DFT results

| Formula | Symmetry | Functional | Result | experiment |
|---|---|---|---|---|
| ZnBeSe2 | Pmn21 | DFT (r2SCAN) | calculated smallest direct band-gap energy Eg,dir 2.94 eV | - |
| C12H14N2NiO8 | P-1 | hybrid DFT (HSE06) | calculated smallest direct band-gap energy Eg,dir 3.51 eV | - |
| K3LuSb2 | Ibam | r2SCAN+rVV10 | calculated smallest direct band-gap energy Eg,dir 1.51 eV; calculated electronic band gap Eg with SOC included 1.49 eV | - |
| Ba3Y2WO9 | Immm | hybrid DFT (HSE06) | calculated smallest direct band-gap energy Eg,dir 3.54 eV; calculated electronic band gap Eg with SOC included 3.48 eV; calculated Eg^dir (with SOC) 3.49 eV | - |
| LaCuOS | P4/nmm | hybrid DFT (HSE06) | calculated smallest direct band-gap energy Eg,dir 2.99 eV; theoretical density 6.12 g/cc; energy relative to competing phases -30 meV per atom | band gap 3.1 eV, density 6.14 g/cm³ (measured density) |
| Na3LiNiSeO6 | C2 | hybrid DFT (HSE06) | calculated smallest direct band-gap energy Eg,dir 3.49 eV | - |
| Tl2AgScCl6 | R-3 | hybrid DFT (HSE06) | calculated smallest direct band-gap energy Eg,dir 4.63 eV; calculated electronic band gap Eg with SOC included 4.43 eV; calculated Eg^dir (with SOC) 4.48 eV | - |
| BeP2O6 | C2221 | hybrid DFT (HSE06) | calculated smallest direct band-gap energy Eg,dir 8.13 eV; calculated electronic band gap Eg with SOC included 7.93 eV | - |